{"compound": "Na2YMoO4(PO4)", "space_group": "Ibca", "method": "r2SCAN + SOC", "electronic band gap at the r2SCAN+SOC level [eV]": 4.64}
{"compound": "tetragonal TaRu(110) on a monoclinic Ag₂ZnSiO₄(010) substrate", "method": "r2SCAN+rVV10", "shortest interatomic distance across the interface [Å]": 1.89, "interface dipole (ID) [eV]": -0.26}
{"compound": "P42/mnm MoO2(101) on Pnnm RuP2(010)", "method": "r2SCAN+rVV10 with HSE06 band edges", "remark": "this method failed a lab check: a barrier's change between two metals on one substrate", "n-type Schottky barrier height [eV]": -0.07, "p-type Schottky barrier height [eV]": 1.12}
{"compound": "Sr₂Te₃Y", "space_group": "#12", "method": "r2SCAN+rVV10", "orbital-resolved DOS at E_F for Sr 4d (eV⁻¹ per Sr atom)": 0.38, "orbital-resolved DOS at E_F for Y 4d (eV⁻¹ per Y atom)": 1.22, "orbital-resolved DOS at E_F for Te 5s (eV⁻¹ per Te atom)": 0.003, "orbital-resolved DOS at E_F for Te 5p (eV⁻¹ per Te atom)": 0.055}
{"compound": "CaCrLaO₆V", "space_group": "#7", "method": "r2SCAN+U", "Curie–Weiss θ [K]": -102}
{"compound": "K₅Mo₄Na₃O₁₆", "space_group": "#1", "system": "native O interstitial, in the growth that favours it most", "method": "r2SCAN with HSE06 band edges", "defect formation enthalpy with the Fermi energy at midgap [eV]": 1.94}
{"compound": "Si0.21875Ge0.78125/Si0.65625Ge0.21875Sn0.125 on Si0.21875Ge0.78125(001)", "method": "HSE06 + SOC", "CBO (Si₀.₆₅₆₂₅Ge₀.₂₁₈₇₅Sn₀.₁₂₅ − Si₀.₂₁₈₇₅Ge₀.₇₈₁₂₅) [eV]": -0.278, "VBO (Si₀.₂₁₈₇₅Ge₀.₇₈₁₂₅ − Si₀.₆₅₆₂₅Ge₀.₂₁₈₇₅Sn₀.₁₂₅) [eV]": 0.149, "calculated bandgap of Si₀.₂₁₈₇₅Ge₀.₇₈₁₂₅ [eV]": 0.933, "calculated bandgap of Si₀.₆₅₆₂₅Ge₀.₂₁₈₇₅Sn₀.₁₂₅ [eV]": 0.804}
{"compound": "MgOZr₃", "space_group": "#63", "method": "r²SCAN", "bulk modulus B [GPa]": 109}
{"compound": "V3Au5", "space_group": "Amm2", "system": "on the lattice of V3Ir5", "method": "r²SCAN", "remark": "doubtful", "average nearest-neighbor distance [Å]": 2.648, "mean bond length between the Au site and its 12 nearest neighbours [Å]": 2.690}
{"compound": "Co2HfSi2", "space_group": "I4/mmm", "system": "+2.4% shear strain between [100] and [001]", "method": "r²SCAN", "remark": "without LO-TO splitting", "highest Γ-point phonon frequency [cm-1]": 536}
{"compound": "AgMoRh", "space_group": "#44", "method": "PET-OMat-S (machine-learned potential)", "remark": "without LO-TO splitting", "highest Γ-point phonon frequency [cm-1]": 213}
{"compound": "Al₂MnO₂₄P₆Sb₂", "space_group": "#148", "method": "r2SCAN+U", "depth of the other spin channel's band edge below the valence band maximum [eV]": 0.32, "opposite-spin conduction band edge above the CBM [eV]": 0.03}
{"compound": "BiCsGeI₆", "space_group": "#163", "method": "r²SCAN", "energy difference ΔE with respect to the P312 ordered configuration [meV per atom]": -0.006}
{"compound": "Au₃Cu₄Zn₂", "space_group": "#2", "method": "r²SCAN", "mean Bader charge on copper atoms [e]": 0.18, "mean Bader charge on gold atoms [e]": -0.57, "mean Bader charge on zinc atoms [e]": 0.48}
{"compound": "Y2CuAg3", "space_group": "P4mm", "method": "r²SCAN", "bulk modulus B [GPa]": 83}
{"compound": "KO₄PPb", "space_group": "#62", "method": "r²SCAN", "principal EFG component V_zz at the P site [×10²¹ V/m²]": -0.50, "η_Q(P)": 0.71}
{"compound": "Ag₂Co₂S₆U", "space_group": "#12", "method": "r²SCAN", "occupied U 5f band centre relative to E_F [eV]": -1.28, "3p-projected electron count per S site in the occupied bands": 4.5, "occupied S 3p band centre relative to E_F [eV]": -3.96}
{"compound": "BaBi₂Mg", "space_group": "#139", "method": "r2SCAN+rVV10", "modulus of rigidity [GPa]": 25.9, "modulus of elasticity in tension [GPa]": 62.4, "Poisson's ratio ν": 0.20, "D_calc [g/cc]": 7.09, "bulk modulus of elasticity [GPa]": 34.2, "universal anisotropy": 0.26}
{"compound": "AcKS₄Si", "space_group": "#11", "method": "r2SCAN+rVV10", "hull distance [meV per atom]": 0.0, "cohesive energy per atom [eV/atom]": 4.85, "D_calc [g/cc]": 3.81, "ΔE_f with SOC [eV/atom]": -1.723}
{"compound": "B4 OZn", "system": "complex formed by substitutional Li on the Zn site and substitutional S on the O site", "method": "r²SCAN", "metastable ε(-1/0) − E_v [eV]": 0.20}
{"compound": "VSCl", "space_group": "Pmmn", "method": "HSE06+D3", "formation energy per atom [eV/atom]": -1.46}
{"compound": "F₂OPd₂", "space_group": "#141", "method": "r²SCAN", "highest polar LO phonon frequency [cm-1]": 703}
{"compound": "CuNb₂Zn", "space_group": "#123", "method": "r²SCAN", "formation energy per atom [eV/atom]": -0.02}
{"compound": "Na4ZnMnO6", "space_group": "C2", "method": "HSE06", "calculated E_g [eV]": 0.76}
{"compound": "MoSSe", "space_group": "#51", "system": "ultrathin sheet, 1 layer", "method": "HSEsol", "calculated min. direct gap [eV]": 2.113}
{"compound": "rock-salt SZn", "space_group": "#225", "system": "-2.4% biaxial strain in the (001) plane", "method": "HSE06", "remark": "doubtful", "calculated min. direct gap [eV]": 3.243, "experiment": "unstrained SZn (β, F-43m): band gap 3.66 eV"}
{"compound": "CoMnTa₂", "space_group": "#225", "method": "r²SCAN", "5d-projected electron count per Ta site in the occupied bands": 4.1, "occupied Ta 5d band centre relative to E_F [eV]": -2.92, "3d-projected electron count per Mn site in the occupied bands": 5.9, "occupied Mn 3d band centre relative to E_F [eV]": -2.01, "3d-projected electron count per Co site in the occupied bands": 7.7, "occupied Co 3d band centre relative to E_F [eV]": -2.94}
{"compound": "B₄Mn₃O₁₂Y", "space_group": "#146", "method": "r2SCAN+U", "mean Bader charge on yttrium atoms [e]": 2.32, "mean Bader charge on manganese atoms [e]": 1.92, "mean Bader charge on boron atoms [e]": 2.42, "mean Bader charge on oxygen atoms [e]": -1.48}
{"compound": "Hf₄Si₄TaW₃", "space_group": "#121", "system": "-2.25% biaxial strain in the (001) plane", "method": "GGA-PBEsol", "wavenumber of the lowest-lying optical phonon at the Brillouin zone centre (negative if imaginary) [cm-1]": -37.33}
{"compound": "Cr2Se2IBr", "space_group": "Pmm2", "system": "(001) surface", "method": "r2SCAN+rVV10", "surface formation energy [J/m2]": 0.13}
{"compound": "S₄SnTa", "space_group": "#12", "method": "r2SCAN+rVV10", "real part of the dielectric function at 633 nm": 4.5, "ε″(633 nm)": 6.8}
{"compound": "Ba₃ClO₁₀P₃", "space_group": "#29", "method": "vdW-DF-cx", "volume [Å³/atom]": 16.4, "experiment": "volume 16.64 Å³/atom (293 K, diffraction)"}